First-principles data

Crystal; Symmetry; System; Theory; Remark; Result; expt.
K2Pb2O3; I213; neutral K vacancy, 28-atom cell; DFT (r2SCAN); doubtful; "cell spin magnetic moment 0.481 μB; largest single-site spin moment (m_max) 0.051 μB"; -
YScIr; P-62m; -; DFT (r2SCAN); -; "average Bader charge of Y 1.58 e; average Bader charge of Sc 1.40 e; average Bader charge of Ir -2.98 e"; -
CoIr3; I4/mmm; -; DFT (r2SCAN); -; "absolute local spin moment on Co including SOC 2.06 μB; net spin magnetic moment including spin–orbit interaction 2.61 μB per formula unit"; -
Rb2YScTe4; P2/m; Mn substitutional on Sc; hybrid DFT (HSE06); -; "acceptor ionization energy (−/0) 0.20 eV; (−/0) charge transition level below the CBM 1.56 eV"; -
Sc3Ru2Ni; P4/mmm; Zn substitutional on Ni, substitution level 1/4; WC; doubtful: it includes the strain energy of another functional's geometry; substitutional energy 0.2 eV; -
ordered Sn0.3Si0.7; I-4m2; -; MS0; -; cell volume per atom 24 Å³/atom; -
CaNi3ZnAl; P2/m; -; BLYP; -; enthalpy of formation -0.5 eV/atom; -
GdHg; Pm-3m; -; DFT (r2SCAN); -; "real part ε1 of the complex permittivity for 633 nm light -5.5; Im(ε) at 633 nm 15"; -
YSb3S6; Pmn21; -; r²SCAN with the gap of HSE06, with independent particles; -; maximum principal index of refraction at λ = 1310 nm 3.15; -
cubic scandium oxide; -; inner-shell 2p electrons of Sc atoms, reference: scandium, in space group 194; DFT (r2SCAN); -; "binding energy with respect to the top of the valence band 398.38 eV; core-level shift (CLS) 0.08 eV; core-level shift in the initial-state approximation -2.62 eV; final-state contribution to the CLS 2.69 eV"; -
P-6m2 MoP(10-10) on P21/c LaVO4(010); -; -; r²SCAN+rVV10; -; "minimum interfacial distance 1.61 Å; interface dipole barrier 0.992 eV"; -
CdGe2O5; P-1; -; DFT (r2SCAN); -; static k value 13; -
AgNCO; P2_1/m; ε_[100] = -4.5%, uniaxial; HSE06+D3; without LO-TO splitting; highest phonon wavenumber at q = 0 (without LO–TO splitting) 2309 cm-1; unstrained AgNCO (P21/m): highest zone-centre phonon = 2152 cm⁻¹ (powder, FT-IR absorption)
BeIn2S4; Pnma; -; DFT (r2SCAN); -; "mass per unit volume 4.25 g cm⁻³; decomposition energy (negative if stable) 22 meV/atom; cohesive energy (E_coh) 3.79 eV/atom"; -
Ce6Mg23Ge; Fm-3m; -; DFT (r2SCAN); -; "average Bader charge of Ce 1.09 e; average Bader charge of Mg -0.20 e; average Bader charge of Ge -1.89 e"; -
Cr2F7; Imma; -; r²SCAN+U; -; compression modulus 35 GPa; -